We ran r2SCAN+rVV10 on Na₄Au₂BiSb (Amm2, orthorhombic) and found that its energy spacing of the two uppermost valence bands is 0.11 eV.
When GeSb₄Te₆S (P3̄m1, trigonal) is calculated with r2SCAN+rVV10, the calculated VBM–CBM gap is 0.29 eV.
When ZrTa2N4 (Cmcm) is calculated with r2SCAN, the V/N is 11.2 Å3/atom.
When Ga₂Al₂AsSb₃ (Cm, monoclinic) is calculated with PBEsol, the longitudinal sound speed in the polycrystalline material is 4.547 km s⁻¹, the vt (polycrystal) is 2.585 km s⁻¹ and the elastic Debye temperature θD is 284.2 K.
We ran r2SCAN with HSE06 band edges on Gaᵢ in gallium monophosphide and found that its ZPL (e⁻ capture at q = +2) is 1.72 eV, its Franck–Condon relaxation energy on electron trapping by the +2 charge state is 0.09 eV, its luminescence band maximum for radiative capture of an electron by the defect with charge +2 is 1.63 eV and its spectral width of the emission at T = 300 K (e⁻ capture, initial q = +2) is 0.16 eV.
We ran PBEsol on IrCo2PdGa4 (R-3m) and found that its average DOS within approximately ±0.2 eV of the Fermi level is 0.438 states/eV per atom, its spin polarization near the Fermi level is -6.54 %, its Hill shear modulus is 55.44 GPa, its VRH Young's modulus is 151.6 GPa, its C11 is 276.1 GPa and its C12 is 154.8 GPa.
When a neutral Li interstitial in Al3N2As (P3m1) (36-atom cell, from the pure elements) is calculated with PET-MAD-S 1.6 (machine-learned potential), the defect formation energy is 1.54 eV.
When LiZnGe (F4̄3m, cubic) is calculated with PBEsol, the B0 is 56 GPa.
When half-Heusler TiPtGe ([110] axis strained uniaxially by -0.75%) is calculated with LDA, the hole eff. mass (directional harmonic avg.) is 0.677 m_0, the total energy per atom referenced to zero strain is 0.560 meV atom⁻¹ and the uniaxial normal stress (compression negative) is -1.349 GPa.
When SiAsTe3 (R-3) is calculated with HSE06+SOC, the undoped electrical conductivity over relaxation time along the a axis at 600 K is 0.0016 ×10¹⁸ per Ω m s, the undoped electrical conductivity over relaxation time along the a axis at 900 K is 0.051 ×10¹⁸ per Ω m s, the σc/τ (undoped, 600 K) is 0.00073 ×10¹⁸ per Ω m s and the σc/τ (undoped, 900 K) is 0.028 ×10¹⁸ per Ω m s.
We ran r2SCAN with HSE06 band edges on Si(Al) in kappa-aluminum(III) oxide (4a position (0.18, 0.35, 0.2), optimal growth conditions for forming this defect) and found that its defect formation energy at mid-gap is 0.20 eV.
We ran rSCAN on chalcopyrite lithium gallium ditelluride and found that its calculated direct band gap is 2.128 eV. Experimentally, it has a band gap of 2.31 eV (chalcopyrite).
When LaYNi₂Si₂ (P3̄m1, trigonal) is calculated with r2SCAN, the 11 component of the elastic stiffness tensor in Voigt notation is 166 GPa, the 12 component of the elastic stiffness tensor in Voigt notation is 91.7 GPa, the 13 component of the elastic stiffness tensor in Voigt notation is 75.2 GPa, the 33 component of the elastic stiffness tensor in Voigt notation is 130 GPa, the 44 component of the elastic stiffness tensor in Voigt notation is 44.4 GPa and the 14 component of the elastic stiffness tensor in Voigt notation is 5.5 GPa.
When BaPd₂Pt (R3̄m, rhombohedral) is calculated with r2SCAN, the V/N is 20.4 Å3/atom.
When Na₃FeO₃ (P2₁/c, monoclinic) is calculated with r2SCAN+U, the 44 component of the elastic stiffness tensor in Voigt notation is 36.8 GPa, the 55 component of the elastic stiffness tensor in Voigt notation is 32.4 GPa, the 66 component of the elastic stiffness tensor in Voigt notation is 30.6 GPa, the 15 component of the elastic stiffness tensor in Voigt notation is -8.0 GPa, the 25 component of the elastic stiffness tensor in Voigt notation is -0.1 GPa and the 35 component of the elastic stiffness tensor in Voigt notation is -2.3 GPa.
We ran r2SCAN on the (10-10) surface of NpGa2 (P6/mmm) (ending in Ga over Np) and found that its surface energy σ is 1.49 J/m2.
We ran r2SCAN on SrYAl₄ (F4̄3m, cubic) (biaxially strained by +0.5% in the (110) plane) and found that its lowest optical-branch frequency at the BZ center (negative for an imaginary mode) is 139.9 cm-1.
We ran r2SCAN+U on Na₂CrCl₄ (P2₁/c, monoclinic) and found that its energy offset ΔE to the next same-spin valence band is 0.00 eV.
We ran r2SCAN on triiron silicide (Pm3̄m, cubic) and found that its V/N is 11.6 Å3/atom. In the lab, Fe3Si (Fm-3m) shows a volume of 11.34 Å³/atom (diffraction).
When Zr₃Ru₂Pd (P4/mmm, tetragonal) is calculated with r2SCAN, the plasma energy is 4.51 eV, the root-mean-square Fermi velocity is 4.29 ×10⁵ m/s, the figure of merit ρ0λ is 11.5 ×10⁻¹⁶ Ω m², the smallest principal plasma frequency is 4.37 eV, the plasma frequency along the direction where it is highest is 4.78 eV and the ρλ along the most favorable axis is 10.7 ×10⁻¹⁶ Ω m².
When V(Sr) in ordered SrSe₀.₂S₀.₈ (C2/m, monoclinic) (on the 2a site, fractional coordinates 0, 0, 0) is calculated with r2SCAN+rVV10 with HSE06 band edges, the ZPL (e⁻ capture at q = -1) is 2.42 eV, the Franck–Condon relaxation energy on electron trapping by the -1 charge state is 0.47 eV, the ⟨ħω⟩ (e⁻ capture, initial q = -1) is 22 meV, the lower limit of the Huang-Rhys parameter for electron capture at q = -1 is 21.2, the classical NMP barrier (e⁻ capture, initial charge state -1) is 2.01 eV and the luminescence band maximum for radiative capture of an electron by the defect with charge -1 is 1.94 eV.
When Hf₃Au₂ (I4/mmm, tetragonal) is calculated with r2SCAN, the lowest optical-branch frequency at the BZ center (negative for an imaginary mode) is 79.65 cm-1.
When Mg₈AuAl₂ (Immm, orthorhombic) is calculated with r2SCAN, the formation energy per atom is -0.12 eV/atom.
We ran r2SCAN with HSE06 band edges on V(Ba) in BaTe₄O₉ (C2/c, monoclinic) (at the defect's most favorable μ limit) (remark: further charges may be stable) and found that its defect formation energy at mid-gap is 1.04 eV.
We ran r2SCAN+rVV10 on Be(0001)/Re-terminated ReB₂(0001) (rhenium diboride type) and found that its separation work is 4.76 J/m2, its metal–substrate work of adhesion Wa (not exceeding 2σ_metal) is 3.99 J/m2, its equilibrium wetting angle θeq is 0 deg and its equilibrium interfacial distance d0 is 1.82 Å.
We ran r2SCAN on La₂Al₃Ge₂ (C2/m, monoclinic) and found that its 11 component of the elastic stiffness tensor in Voigt notation is 143 GPa, its 12 component of the elastic stiffness tensor in Voigt notation is 49.4 GPa, its 13 component of the elastic stiffness tensor in Voigt notation is 29.5 GPa, its 22 component of the elastic stiffness tensor in Voigt notation is 117 GPa, its 23 component of the elastic stiffness tensor in Voigt notation is 54.1 GPa and its 33 component of the elastic stiffness tensor in Voigt notation is 120 GPa.
We ran HSE06+BSE on carbon bisulfide (Cmce, orthorhombic) (under 0.5 GPa) and found that its Eb^exc of the direct-exciton ground state is 2.485 eV and its energy of the lowest optically active exciton is 3.313 eV.
When mobile holes (h⁺) in BaCaAl₄O₈ (Imm2, orthorhombic) is calculated with HSE06+SOC (remark: The holes are so heavy that they may hop rather than move in bands, which the calculation assumes), the 600 K Seebeck coefficient when doped to 1e+18 carriers per cubic centimeter is 810 μV K⁻¹, the 600 K Seebeck coefficient when doped to 1e+19 carriers per cubic centimeter is 612 μV K⁻¹, the 600 K Seebeck coefficient when doped to 1e+20 carriers per cubic centimeter is 414 μV K⁻¹ and the 600 K Seebeck coefficient when doped to 1e+21 carriers per cubic centimeter is 217 μV K⁻¹.
We ran r2SCAN on Li₄Ca₃Ge₂N₆ (C2/m, monoclinic) and found that its formation energy per atom is -0.80 eV/atom.
We ran r2SCAN+SOC on FeAu₄ (I4/m, tetragonal) and found that its magnetic anisotropy constant K is 0.77 MJ/m³ and its magnetic anisotropy ΔE is 0.40 meV per magnetic atom.
When Cr5Rh (P4/mmm) is calculated with r2SCAN+SOC, the net spin magnetization is 0.47 T.
We ran r2SCAN+rVV10 on SbSeF (P3m1, trigonal) and found that its V/N is 21.2 Å3/atom.